Calculated properties

| formula | space group | system | method | remark | result | experiment |
|---|---|---|---|---|---|---|
| AgTlPo | Pnma | - | r²SCAN+rVV10 | - | electronic density of states N(EF) with SO coupling 0.017 per eV per atom | - |
| PdCoO2 delafossite | - | +2.4% [1-100]/[0001] shear strain | PBEsol+DMFT | - | calculated E_gap 0.00 eV | unstrained PdCoO2 (delafossite, R-3m): band gap = 0 eV (metallic, no gap) |
| Si3C | P3m1 | - | GFN1-xTB (tight binding) | - | mean density of states in a window of roughly ±0.4 eV centred on EF 0.222 states/eV per atom | - |
| Mn2TiO6 | P-31m | at a temperature of 300 K | r²SCAN+U | - | a-axis lattice thermal conductivity 16 W/(m·K); κL,b 16 W/(m·K); κL,c 14 W/(m·K) | - |
| Co4Ni3B3 | P63mc | double counting: fixed, bands: r2scan, kelvin: 600 | r²SCAN+DMFT at 600 K with a fixed double counting | - | spectral weight on magnetic ions normalised to the total at the poorer edge of the DMFT energy gap, assigned 0 if there is no gap or a broad band sets it 0.00 % | - |
| zinc-blende InP | - | calcium hopping between interstitial positions, doubly positive | HSE06 | - | energy barrier for migration in three dimensions 1.38 eV | - |
| cubic ScS(100)/hexagonal CdS(10-10) interface | - | - | r²SCAN+rVV10 with HSE06 band edges | this method failed a lab check: a barrier's change between two metals on one substrate | n-type Schottky barrier -0.163 eV; p-type Schottky barrier 2.35 eV | - |
| LaNpO2Cl2 | P4mm | - | HSE06 | - | calculated minimum direct band gap 2.89 eV | - |
| Cu2SO4 | Fddd | - | GW (G₀W₀@r²SCAN) | - | calculated minimum direct band gap 3.14 eV; quasiparticle weight at the valence band maximum 0.69; quasiparticle renormalization factor Z at the CBM 0.76; calculated band gap with SOC 3.09 eV; calculated Eg^dir (with SOC) 3.13 eV | - |
| Pd3Cu2Ga4 | C2/m | - | r2SCAN | - | elastic stiffness constant C11 186 GPa; elastic stiffness constant C12 139 GPa; elastic stiffness constant C13 95.9 GPa; elastic stiffness constant C22 142 GPa; elastic stiffness constant C23 126 GPa; elastic stiffness constant C33 215 GPa | - |
| K3Ce3HfS8 | R-3m | - | r²SCAN+rVV10 | - | magnetization 0.027 T | - |
| Sr2Au3InAl4 | P-4m2 | - | r2SCAN | - | density of states at the Fermi level 0.42 per eV per atom | - |
| InVSbO6 | C2/c | - | HSE06 | - | calculated E_gap 2.67 eV | - |
| KIn4 | I4/mmm | - | r²SCAN+rVV10, from the Fermi surface | - | average plasma frequency ωp 4.63 eV | - |
| CoAl2Cr3S8 | R3m | at a temperature of 600 K | r2SCAN | - | phonon frequency below which 50% of the heat is carried 61 cm⁻¹; phonon frequency below which 90% of the heat is carried 143 cm⁻¹ | - |
| SrIn2Ga | P4/nmm | - | r2SCAN | - | magnitude of CQ(Ga) 5.51 MHz; highest NQR transition frequency for Ga 2.75 MHz | - |
| Ag2Ni2PtO6 | C2/m | - | r²SCAN+U | - | Ag-4d N(EF) per eV per Ag atom 0.24; Ni-3d N(EF) per eV per Ni atom 0.27; Pt-5d N(EF) per eV per Pt atom 0.35; O-2p N(EF) per eV per O atom 0.33 | - |
| InSbSe | Pm | - | perturbation theory (r²SCAN) | - | ε∞ (AMSET input) 7.8 | - |
| Ni2PdGe | P4/mmm | - | r2SCAN | - | heat of formation -0.21 eV per atom | - |
| CuAu-ordered InAlAs2 | - | tin substituting for indium | HSE06 | - | (+/0) defect level above the top of the valence band 1.53 eV; (+/0) defect level below the bottom of the conduction band 0.00 eV | - |
| BaTa2P2 | I4/mmm | - | PET-OMat-S (machine-learned potential) | - | lowest zone-centre optic mode frequency (negative when imaginary) 79.45 cm⁻¹ | - |
| amorphous silicon boron aluminum oxynitride (B/(Si+B+Al) = 0.22, Al/(Si+B+Al) = 0.18, N/(N+O) = 0.41) | - | - | r²SCAN+rVV10 | a learned potential made the glass | cv (harmonic, 100 K) 0.222 J g⁻¹ K⁻¹; cv (harmonic, 150 K) 0.381 J g⁻¹ K⁻¹; cv (harmonic, 200 K) 0.522 J g⁻¹ K⁻¹; cv (harmonic, 250 K) 0.645 J g⁻¹ K⁻¹; cv (harmonic, 300 K) 0.749 J g⁻¹ K⁻¹; cv (harmonic, 400 K) 0.909 J g⁻¹ K⁻¹ | - |
| orthorhombic LaScO3 | Pnma | oxygen vacancy, Wyckoff site 4c, atomic coordinates 0.47, 0.25, 0.6 | r²SCAN with HSE06 band edges | further charges may be stable | number of unpaired electrons per defect of charge +2 0.00; number of unpaired electrons per defect of charge +1 1; number of unpaired electrons per defect of charge 0 0.00 | - |
| GdScS3 | Pnma | (121) face, S termination above 2 S | r2SCAN | - | surface formation energy 0.81 J m-2 | - |
| CoNi2IrAl4 | R-3m | - | r2SCAN | - | product of resistivity and electron mean free path along the least favourable axis 16.2 ×10⁻¹⁶ Ω m²; spin polarisation of the current 52 % | - |
| C13H21NO3 | P21 | - | r²SCAN+rVV10 | - | electron density-of-states effective mass 14 m0; effective conduction band density of states (300 K) 1.3e+21 per cm³; CB1–CB2 separation 0.00 eV; mh 9.1 m0; density of states effective mass of holes 7.1 m0; 300 K effective density of valence-band states NV 4.7e+20 per cm³ | - |
| Y2Ni2In | Cmmm | (110) face, Y termination above Ni | r2SCAN | - | surface formation energy 1.49 J m-2 | - |
| Sr(N3)Br | P21/m | - | r2SCAN | - | calculated E_gap 4.40 eV | - |
| Zr5Si4O2S4 | I4mm | - | r2SCAN | - | ρ 5.02 g/cc; energy above the lowest-energy combination of other phases 83 meV per atom; cohesive energy (E_coh) 6.06 eV per atom; Fermi-level density of states 0.18 per eV per atom | - |
| BaLaSb2S6 | P21/c | - | r²SCAN+rVV10 | - | antimony 5s band centre (filled states only, valence band top at zero) -8.42 eV; Sb 5p orbital occupancy per atom 2.4; S 3p orbital occupancy per atom 4.7; sulfur 3p band centre (filled states only, valence band top at zero) -2.74 eV | - |
| AgZn4 | C2/m | (100) face, 11.8 Å thick film | PBEsol | - | work function Φ 4.27 eV | - |
| CuIn3Sb2S2 | P-4m2 | - | HSE06 | - | elastic tensor component C44 28.72 GPa; Hill-averaged Poisson ratio 0.314; polycrystalline longitudinal elastic wave velocity vl 3.919 km s⁻¹; transverse wave speed cT in a polycrystalline solid 2.043 km s⁻¹; elastic Debye temperature θD 224.6 K | - |